Simulation summary

formula; space group; case; lab value; method; remark; result
AgFeS2; I-42d; -; -; r2SCAN; -; net spin moment 0.00 μB/atom
monoclinic K2Pt(NO2)4Br2; P2_1/c; -; -; r2SCAN; -; "elastic modulus c11 34.3 GPa; elastic modulus c12 7.0 GPa; elastic modulus c13 12.5 GPa; elastic modulus c22 33.2 GPa; elastic modulus c23 13.5 GPa; elastic modulus c33 37.4 GPa"
BaPt2Ge2; Cmcm; -; -; r2SCAN; -; "occupation n_5p per Ba atom 6.0; Ba 5p-band center vs. EF (occupied states) -13.84 eV; occupation n_5d per Pt atom 9.0; Pt 5d-band center vs. EF (occupied states) -3.70 eV; occupation n_4s per Ge atom 1.6; Ge 4s-band center vs. EF (occupied states) -8.59 eV"
α-SnS; Pnma; -; Debye temperature = 270 K (orthorhombic, 80 K); r²SCAN+rVV10; -; "maximum phonon frequency 285 1/cm; arithmetic mean of the phonon frequencies 147 1/cm; ΘD from the first moment of the phonon DOS 283 K; widest phononic band gap 41 1/cm; zero-point energy 27.4 meV atom⁻¹; specific heat capacity at constant volume cV (T = 298 K) 0.314 J/g·K"
cubic perovskite BaZrO3; -; -; a = 4.191 Å (cubic); r²SCAN+D4; -; length of lattice vector a 4.198 Å
rhombohedral Ni3AuBi8 (0001) surface; R-3; 7.5 Å film; -; HSE06; doubtful: the cells may differ in a second way, such as a distortion that only some of them made, so their differences needn't come from the stated change; DOS near EF (about ±0.2 eV) 0.390 states/eV per atom
orthorhombic LaGaO3; Pnma; -; band gap = 4.4 eV; r²SCAN+D4; -; computed smallest direct gap 4.580 eV
orthorhombic TlZnMoF6; Imma; -; -; r²SCAN+U; -; "occupation n_4d per Mo atom 3.8; mean energy of the filled molybdenum 4d states measured from the valence band edge -2.30 eV; occupation n_2p per F atom 5.7; mean energy of the filled fluorine 2p states measured from the valence band edge -4.27 eV"
triclinic Y4Ti3O12; P-1; electron transport; -; HSE06 with spin–orbit coupling; The electrons are so heavy that they may hop rather than move in bands, which the calculation assumes; "maximum S²σ/τ at 300 K 4.0 ×10¹⁰ W/(m K² s); maximum S²σ/τ at 600 K 4.2 ×10¹⁰ W/(m K² s); maximum S²σ/τ at 900 K 4.0 ×10¹⁰ W/(m K² s)"
pseudobrookite-type Al2TiO5; -; +2.4% uniaxial strain along [010], other dimensions held; unstrained Al2TiO5 (Cmcm): refractive index = 2.025 (at 589 nm, least principal value); PBEsol; -; "lowest zone-center optical phonon frequency (negative if imaginary) 155.8 1/cm; average high-frequency dielectric constant 4.177; long-wavelength refractive index n∞ averaged over polarisation directions 2.044"
tetragonal K4VS4; P4_2/nmc; -; -; r²SCAN+rVV10 shifted to the HSE06 gap; -; "long-wavelength index of refraction 1.91; ε∞ 3.67; real refractive index (589 nm) 2.06; birefringence in the long-wavelength limit 0.016; double refraction for 589 nm light 0.081; direct optical absorption onset E_onset at 1 μm⁻¹ 2.09 eV"
monoclinic Ir3Te4S2; C2/m; -; -; r2SCAN; -; "λ_dip (reflectance) 720 nm; reflectance at the local minimum of the reflection spectrum 43 %"
monoclinic Cu3GaF8; P2_1; -; -; r²SCAN+U; -; computed min. direct gap 0.17 eV
hexagonal Fr2ZnCdAs2; P-6m2; +1% biaxial strain in the (0001) plane; -; HSE06; -; atomic volume 35.1 Å3/atom
Ca2Al2O5; Fmmm; Al vacancy, site 8g at 0.32 0 0, in the growth that favours it most; -; r²SCAN with HSE06 band edges; -; "formation energy at the VBM for charge state +1 2.36 eV; formation energy at the VBM for charge state 0 3.15 eV; formation energy at the VBM for charge state -2 6.07 eV; formation energy at the VBM for charge state -3 8.09 eV"
tetragonal FePt6Au; P4/mmm; -; -; r2SCAN; -; "log-log slope of magnetic moment versus volume 0.67; incompressibility K 241 GPa"
tetragonal ZrPd4In3; P4/mmm; -; -; r2SCAN; -; "EFG tensor eigenvalue Vzz for Zr -1.18 ×10²¹ V/m²; asymmetry parameter η of the Zr EFG tensor 0.00; modulus of the zirconium nuclear quadrupole coupling e²Qq/h 5.00 MHz; highest Zr NQR frequency 1.50 MHz; EFG tensor eigenvalue Vzz for Pd -1.66 ×10²¹ V/m²; asymmetry parameter η of the Pd EFG tensor 0.97"
Sc3Ni2Al; Fd-3m; -; -; r2SCAN; -; computed electronic band gap 0.00 eV
demicheleite-(Br) (BiSBr); -; -; volume = 26.00 Å³/atom (diffraction); PET-MAD-S 1.6+D3(BJ) (machine-learned potential); -; atomic volume 27.5 Å3/atom
trigonal BaMn2F6; P-31m; -; -; r²SCAN+U; -; average spin moment per Mn atom including induced moments 5 Bohr magnetons
monoclinic ordered Hg0.5Cd0.5O; C2/m; -; -; Boltzmann equation in r²SCAN; -; "proportion of κL due to wave-like phonon tunnelling at 300 K (Boltzmann equation, r2SCAN) 1.28 %; ratio of the largest to the smallest principal lattice thermal conductivity at 300 K calculated with r2SCAN 2.19; lattice thermal conductivity along the least conductive direction at 300 K (r2SCAN) 7.57 W/(m K); r2SCAN average phonon linewidth-to-frequency ratio at 300 K 2.9 %; r2SCAN BTE lattice thermal conductivity at 300 K, averaged over x, y and z 10.94 W/(m K)"
tetragonal BeCdSi2As4; I-4; -2.25% uniaxial strain along [001]; -; PBEsol; -; computed smallest direct gap 1.158 eV
triclinic C20H20Cl2CoN4O10; P-1; -; -; r²SCAN+rVV10; -; atomic volume 9.8 Å3/atom
monoclinic RbZrS2F; P2_1/m; -; -; r²SCAN+rVV10; -; "energy above the convex hull 0.0 meV atom⁻¹; cohesive energy 5.16 eV/atom; D_calc 3.54 g/cm³"